DFT results

| Formula | Symmetry | Case | Method | Remark | Result | lab value |
|---|---|---|---|---|---|---|
| cubic MgZrAuZn | F-43m, No. 216 | on the lattice of MgZrAuAg | PBEsol+SOC | - | lowest optical phonon at the zone centre (negative if imaginary) 94.03 cm⁻¹ | - |
| tetragonal NaAlSi | P4/nmm, No. 129 | -2% biaxial strain in the (001) plane | PBEsol+D3(BJ) | - | density of states within about 0.2 eV of the Fermi level 0.182 states/eV per atom; energy relative to the unstrained cell 6.608 meV/atom; mean in-plane stress, positive in tension -2.580 GPa | - |
| CaInCl3 | R3m | - | G0W0+BSE | - | binding energy of the lowest direct exciton 0.659 eV; energy of the lowest bright exciton 5.459 eV; refractive index at 589 nm with excitons 1.872 | - |
| orthorhombic LaAg | Cmcm, No. 63 | - | HSE06 hybrid DFT | - | lowest optical phonon at the zone centre (negative if imaginary) 58.80 cm⁻¹ | - |
| HfZr2Si2 | P3m1 | - | DFT (PBEsol) | - | formation energy -0.27 eV/atom | - |
| tetragonal TaPdGa | I4mm, No. 107 | - | r2SCAN meta-GGA | - | electrons per atom (filled shells, Ga 4p) 2.3; band centre from the Fermi level (filled shells, Ga 4p) -4.18 eV | - |
| rhombohedral BiPaO4 | R-3m, No. 166 | (11-20) face | r2SCAN meta-GGA | - | surface energy 0.86 J/m2 | - |
| monoclinic Y2NiSn2 | C2/m, No. 12 | - | r2SCAN meta-GGA | - | net spin moment (with spin-orbit coupling) 0.55 μB per formula unit | - |
| zinc-blende CdTe | F-43m | - | r²SCAN + spin-orbit coupling | The undoped crystal's own electrons and holes change the coefficient by 10 μV/K or more up to 10¹⁸ per cm³ at 900 K, and the second set's often at heavier doping and lower temperature too. Those values hang on the gap, and on giving electrons and holes the same relaxation time. r2SCAN usually makes a gap too narrow. HSE06 gives these bands a gap of 1.28 eV | undoped Seebeck coefficient (600 K) -553 μV/K; undoped Seebeck coefficient (900 K) -362 μV/K | - |
| monoclinic Sr2SiSe2S2 | P21/m, No. 11 | - | r²SCAN+rVV10 | - | hole mass (along b) 0.41 m_e; hole mass (at 7° from the normal to the ab plane) 1.3 m_e; hole mass (at 7° from a) 2.1 m_e | - |
| monoclinic Y5CS5 | C2/m, No. 12 | - | r2SCAN meta-GGA | - | formation energy -2.08 eV/atom | - |
| monoclinic cesium fluorosulfate | P21/c, No. 14 | - | r2SCAN meta-GGA | - | strongest infrared line 1280 cm-1; strongest infrared line's intensity 666 km/mol; total infrared intensity 2108 km/mol; highest polar longitudinal frequency 1334 cm-1 | - |
| rhombohedral CuSiAsS | R3m, No. 160 | - | DFT-LDA | doubtful: the gap is so narrow that the bands may be inverted | mean electron effective mass 0.23 m_e | - |
| crystalline Ni3Al electrode on a-ZrO2, with 7 O/nm² at the interface | - | - | r²SCAN with HSE06 band edges | a learned potential made the glass; doubtful | hole barrier 2.919 eV | - |
| tetragonal La2MgPt3Ga4 | P-4m2, No. 115 | - | r2SCAN meta-GGA | - | reflectance (450 nm) 50 %; reflectance (550 nm) 50 %; reflectance (633 nm) 56 %; reflectance (650 nm) 58 % | - |
| orthorhombic CuRhSnS4 | Imma, No. 74 | at 300 K | r2SCAN meta-GGA | - | frequency below which heat is carried in 100 nm grains (50%) 61 cm-1; frequency below which heat is carried in 100 nm grains (90%) 157 cm-1 | - |
| tetragonal MoFePt2 | P4/mmm, No. 123 | - | DFT-LDA | - | volume 13.8 Å³/atom | - |
| monoclinic TlIrCl6 | C2, No. 5 | - | r²SCAN+rVV10 | - | hole mass (at 4° from a) 0.95 m_e; hole mass (at 4° from the normal to the ab plane) 1.9 m_e; hole mass (along b) 21 m_e | - |
| triclinic C6H3N2SBr | P-1, No. 2 | C monovacancy (V_C), site 2i at 0.19 0.26 0.09, in equilibrium with the phases into which the crystal would decompose | r²SCAN+rVV10 with HSE06 band edges | further charges may be stable | formation energy with Fermi level at valence band top (charge 0) 0.45 eV | - |
| monoclinic Y6Ga2S | P21/c, No. 14 | - | r2SCAN meta-GGA | metallic, and in good metals electrons carry most of the heat | bulk over shear modulus 1.70; longitudinal sound speed 4.68 km/s; transverse sound speed 2.69 km/s; mean sound speed 2.98 km/s; Debye temperature 296 K; minimum lattice thermal conductivity 0.62 W/(m K) | - |
| orthorhombic NbWS4 | Pmmn, No. 59 | - | r²SCAN+rVV10 | - | volume 18.9 Å³/atom | - |
| monoclinic Y6Ge2AsS3 | C2/m, No. 12 | - | r2SCAN meta-GGA | - | mean Bader charge (Y) 1.78 e; mean Bader charge (Ge) -2.07 e; mean Bader charge (As) -1.89 e; mean Bader charge (S) -1.56 e | - |
| hcp indium | - | started as Cmcm | DFT (PBEsol) | - | transverse speed of sound in a polycrystal 0.655 km/s; elastic Debye temperature 75.31 K | In (I4/mmm): transverse speed of sound = 0.74 km/s (293 K), Debye temperature = 108 K (compiled low-temperature limit) |
| InSbS | C2/m | at 600 K | r²SCAN+rVV10 | - | median speed (heat carriers along the worst direction) 0.80 km/s; median lifetime (heat carriers along the worst direction) 12 ps | - |